Task: estimate the HSE06 result for the (1 0 0) face of manganese copper sulfide MnCu4S5 (#82) (12.1 Å thick layer).
Answer: net moment 0.10 μB per atom

Q: What does r2SCAN+U give for the sodium cobalt gold oxide Na4CoAuO5 (#63)?
A: The electrons per atom (filled shells, Co 3d) is 6.9, the band centre from the valence band top (filled shells, Co 3d) is -3.84 eV, the electrons per atom (filled shells, Au 5d) is 8.8, the band centre from the valence band top (filled shells, Au 5d) is -4.03 eV, the electrons per atom (filled shells, O 2p) is 5.1 and the band centre from the valence band top (filled shells, O 2p) is -2.15 eV.

Task: estimate the PBEsol result for a (100)-oriented film of lanthanum vanadium oxide LaVO3 (with a thickness of about 8 Å) (remark: not the ground state).
Answer: lattice constant a 5.489 Å, lattice constant b 7.771 Å, mean distance to the nearest neighbour 2.024 Å and height between the outermost atoms 7.358 Å

Task: estimate the r2SCAN+rVV10 result for Ba2SrPt4Sb3 (P-4m2).
Answer: states at the Fermi level per eV per atom of its element (Ba 5d) 0.42, states at the Fermi level per eV per atom of its element (Sr 4d) 0.23, states at the Fermi level per eV per atom of its element (Pt 5d) 0.30, states at the Fermi level per eV per atom of its element (Sb 5s) 0.044 and states at the Fermi level per eV per atom of its element (Sb 5p) 0.41

Task: estimate the r²SCAN result for the magnesium gallium phosphide MgGa2P2 (#194).
Answer: shear modulus 49.3 GPa, Young's modulus 122 GPa, Poisson ratio 0.24, density 3.90 g/cm³, hydrostatic bulk modulus 76.7 GPa and universal anisotropy index 0.20

Q: What does PBEsol give for Sr2Ni6Sn (C2/m)?
A: The density of states within about 0.4 eV of the Fermi level is 1.122 states/eV per atom, the shear modulus (Hill average) is 33.12 GPa, the Young's modulus (Hill average) is 89.15 GPa, the highest zone-centre vibration of the computed cell is 245.3 cm⁻¹, the Poisson's ratio (Hill average) is 0.346 and the longitudinal speed of sound in a polycrystal is 4.381 km/s.

Task: estimate the r2SCAN+U+rVV10 result for MnH2I2 (#12).
Answer: Curie Weiss temperature 9.7 K

Task: estimate the r²SCAN result for intermetallic Y2ZnInAl (#11).
Answer: shear modulus 35.1 GPa, Young's modulus 89.6 GPa, Poisson ratio 0.27, density 5.43 g/cm³, hydrostatic bulk modulus 66.1 GPa and universal anisotropy index 0.86

Task: estimate the r2SCAN with HSE06 band edges result for a H_i center in arsenopyrite (FeAsS).
Answer: transition level above valence band (+1/0) 1.10 eV and transition level below conduction band (+1/0) 0.18 eV

Task: estimate the r2SCAN with HSE06 band edges result for a Mo_V center in sulvanite Cu3VS4 (#215) (growth conditions most conducive to defect formation) (remark: further charges may be stable).
Answer: formation energy with Fermi level at valence band top (charge +1) -0.65 eV and formation energy with Fermi level at valence band top (charge -2) 5.34 eV

Task: estimate the r2SCAN+rVV10 with HSE06 band edges result for a Mg_Cu center in Cu2CdSnTe3S (#8) (growth conditions most conducive to defect formation).
Answer: formation energy with Fermi level in mid gap 1.05 eV

Q: What does r²SCAN give for YPt2Si2 (P4/nmm)?
A: The density is 10.37 g/cm³, the energy above competing phases is -63 meV/atom, the cohesive energy is 6.13 eV/atom and the states at Fermi level is 0.44 per eV per atom.

Q: What does r²SCAN give for Hf3Ge (P42/n)?
A: The rms displacement along one axis at 298 K (Hf) is 0.072 Å and the rms displacement along one axis at 298 K (Ge) is 0.069 Å.

Q: What does HSE06 give for the bismuth copper oxide Bi2Cu3O8 (#14)?
A: The calculated band gap with spin-orbit coupling is 0.00 eV.

Task: estimate the HSE06 + spin-orbit coupling result for n-type carriers in barium gold tin sulfide BaAu2SnS4 (#20).
Answer: Seebeck coefficient at 900 K (doping 1e+18 per cm³) -532 μV/K, Seebeck coefficient at 900 K (doping 1e+19 per cm³) -336 μV/K, Seebeck coefficient at 900 K (doping 1e+20 per cm³) -161 μV/K and Seebeck coefficient at 900 K (doping 1e+21 per cm³) -58 μV/K

Task: estimate the WC result for the barium nickel zinc fluoride BaNiZnF6 (#149).
Answer: lowest optical phonon at the zone centre (negative if imaginary) 65.92 cm⁻¹

Task: estimate the r²SCAN result for scheelite GdVO4.
Answer: volume 12.2 Å³ per atom
When GdVO4 (I41/amd) is measured, the volume is 13.86 Å³/atom (293 K, diffraction).

Task: estimate the r2SCAN with HSE06 band edges result for Ti/Ga2AsP(110) (remark: this method failed a lab check: a barrier's change between two contacts on one III–V crystal; this method failed a lab check: a barrier's change between two nitrides or other such compounds on Si or Ge).
Answer: electron barrier 0.885 eV and hole barrier 0.923 eV

Task: estimate the r2SCAN+rVV10 and r2SCAN result for AlOCl (#59).
Answer: mean longitudinal polar phonon 75 meV

Q: What does HSE06 give for intermetallic Pt2PdSn (#123)?
A: The energy of formation is -0.61 eV per atom.

Q: What does HSE06 + spin-orbit coupling give for the InP–In0.4375Al0.125Ga0.4375As0.9375P0.0625 heterointerface, pseudomorphic on InP(001)?
A: The electron barrier from the first layer into the second is -0.114 eV, the hole barrier from the first layer into the second is -0.395 eV, the calculated first layer's gap is 1.384 eV and the calculated second layer's gap is 0.876 eV.

Q: What does HSEsol give for intermetallic Sc2TaCo (#44)?
A: The density of states within about 0.2 eV of the Fermi level is 0.459 states/eV per atom and the mean Fermi velocity is 4.544 10⁵ m/s.

Task: estimate the HSE06 + spin-orbit coupling result for electrons in CsB3H8 (Cmcm).
Answer: highest power factor over relaxation time (300 K) 20 ×10¹⁰ W/(m K² s), highest power factor over relaxation time (600 K) 39 ×10¹⁰ W/(m K² s) and highest power factor over relaxation time (900 K) 48 ×10¹⁰ W/(m K² s)

Q: What does r²SCAN give for intermetallic LiTa5Ru6 (#71)?
A: The volume is 15.2 Å³ per atom.

Task: estimate the r²SCAN result for the (10-10) surface of SmH3 (P-3c1) (ending in H over SmH2) (remark: 4f levels left out).
Answer: tensile surface stress averaged over directions 0.4 N/m

Q: What does r²SCAN give for Mg2SnSiP4 (#82)?
A: The band gap's slope at 300 K (by vibrations at a fixed lattice) is -0.44 meV/K, the band gap's zero point shift (by vibrations at a fixed lattice) is -92 meV and the band gap's shift at 300 K (by vibrations at a fixed lattice) is -179 meV.

Q: What does r2SCAN+rVV10 give for the rubidium manganese thorium sulfide RbMnThS3 (#63)?
A: The states at the Fermi level is 0.20 per eV per atom.

Task: estimate the HSE06 result for intermetallic Mn2NiAl3 (#123) (remark: doubtful).
Answer: elastic constant C44 95.14 GPa, Poisson's ratio (Hill average) 0.180, longitudinal speed of sound in a polycrystal 6.353 km/s, transverse speed of sound in a polycrystal 3.968 km/s and elastic Debye temperature 536.6 K

Q: What does HSE06 give for the barium titanium oxide Ba3Ti4O9 (#166)?
A: The calculated least direct gap is 1.64 eV, the density is 5.80 g/cm³ and the energy above competing phases is 60 meV/atom.

Q: What does r²SCAN give for intermetallic Ag2Au4Zn5 (#12)?
A: The absorption of a small sphere in water (400 to 700 nm) is 15 μm²/μm³ and the absorption of a small sphere in water (700 to 1350 nm) is 1.6 μm²/μm³.

Q: What does r2SCAN+rVV10 give for Pm-3n V3Si(100) on Immm V3B4(001)?
A: The work of separation is 4.93 J/m², the shortest distance across is 2.20 Å and the contact potential is -0.295 eV.

Task: estimate the r²SCAN result for MgGaCrS4 (Imma).
Answer: electron density of states mass 0.44 m_e, effective density of conduction states at 300 K 7.3e+18 per cm³, distance to the next conduction band of its spin 0.24 eV, hole mass 1.2 m_e, hole density of states mass 2.2 m_e and effective density of valence states at 300 K 8e+19 per cm³